Computed values

compound, space group, functional, result, measured
TaRh, P4/mmm, r²SCAN, real part of the dielectric function at 633 nm 8.6; imaginary part of the dielectric function at 633 nm 26, -
triclinic KCsSb2SSe3, P1, LDA, "Voigt–Reuss–Hill shear modulus 6.60 GPa; VRH Young's modulus 17.30 GPa; Γ-point frequency of the computational cell's topmost phonon branch 312.6 cm^-1; VRH Poisson's ratio 0.310; speed of sound (longitudinal, polycrystalline) 2.372 km s⁻¹; S-wave velocity of the polycrystalline material 1.243 km s⁻¹", -
rhombohedral Sn2AgTeSe3, R-3m, r2SCAN+rVV10, calculated SOC-corrected band gap 0.00 eV, -
(100)-oriented tetragonal Zn2GeSiP4 surface, I-4, r2SCAN+rVV10, specific surface energy 1.20 J/m^2, -
kesterite Cu2ZnGeS4, I-4, HSE06, calculated direct gap Eg^dir 1.91 eV; calculated SOC-corrected band gap 1.90 eV, "band gap 2.11 eV (10 K, optical transmission)"
trigonal InGeS3, P-31m, r2SCAN+rVV10, "κL along a at 300 K (BTE, r2SCAN) 7.15 W/m-K; BTE-calculated b-direction phonon thermal conductivity κph at 300 K in r2SCAN 7.15 W/m-K; phonon thermal conductivity along the c axis at 300 K from r2SCAN Boltzmann transport calculations 1.91 W/m-K; phonon mean free path at 50% cumulative lattice thermal conductivity at 300 K (BTE, r2SCAN) 66.0 nm; isotope-pure κph at T = 300 K, averaged over directions (BTE, r2SCAN) 5.44 W/m-K; four-phonon scattering rate of heat-carrying phonons normalized to their total rate at 300 K (Boltzmann equation, r2SCAN functional) 6.4 %", -
rhombohedral Si5O25P6, R-3, r²SCAN, main component Vzz of the EFG tensor at P 3.14 ×10²¹ V/m²; EFG asymmetry (P) 0.63, -
BaTc(PO4)2, C2/m, r²SCAN, main component Vzz of the EFG tensor at Ba -11.7 ×10²¹ V/m²; EFG asymmetry (Ba) 0.11; abs(CQ) for Ba 66.7 MHz; highest Ba NQR frequency 33.4 MHz; main component Vzz of the EFG tensor at Tc -4.66 ×10²¹ V/m²; EFG asymmetry (Tc) 0.04, -
rhombohedral Sr-In-Ga compound Sr4In2Ga, R-3m, r²SCAN, 4d-projected local density of states at the Fermi level per eV per strontium atom 0.32; 5s-projected local density of states at the Fermi level per eV per indium atom 0.006; 5p-projected local density of states at the Fermi level per eV per indium atom 0.85; 4s-projected local density of states at the Fermi level per eV per gallium atom 0.042; 4p-projected local density of states at the Fermi level per eV per gallium atom 0.12, -
defect chalcopyrite In2CdTe4, -, r2SCAN+rVV10, calculated energy band gap 1.34 eV, "band gap 1.15 eV (293 K, indirect, unpolarized, optical absorption)"
orthorhombic cesium telluride (Cs2Te2), Pbam, r2SCAN+rVV10, ΔHf -1.10 eV/atom, -
orthorhombic Ta3Pr2O8Se2, Pnnm, r²SCAN, shortest Ta–O distance 1.83 Å; shortest Pr–O distance 2.49 Å; shortest Ta–Se distance 2.55 Å, -
LiFeHP2O7, P-1, r2SCAN+U, main component Vzz of the EFG tensor at H 2.28 ×10²¹ V/m²; EFG asymmetry (H) 0.15; abs(CQ) for H 0.157 MHz; highest H NQR frequency 0.124 MHz, -
cubic chromium manganese cobalt germanide (CrMnCoGe), F-43m, r²SCAN, 3d-projected local density of states at the Fermi level per eV per chromium atom 0.49; 3d-projected local density of states at the Fermi level per eV per manganese atom 0.63; 3d-projected local density of states at the Fermi level per eV per cobalt atom 0.14; 4s-projected local density of states at the Fermi level per eV per germanium atom 0.038; 4p-projected local density of states at the Fermi level per eV per germanium atom 0.084, -
tetragonal indium telluride (In2Te5), I4/m, HSE06 + spin-orbit coupling, Seebeck coefficient α at 900 K without doping -251 uV/K, -
tetragonal Nb-Co-Pt compound NbCoPt2, P4/mmm, r²SCAN, "ε″ (interband, 0.5 eV) 45; ε″ (interband, 0.75 eV) 48; ε″ (interband, 1 eV) 32; ε″ (interband, 1.25 eV) 37; ε″ (interband, 1.5 eV) 44; ε″ (interband, 2 eV) 34", -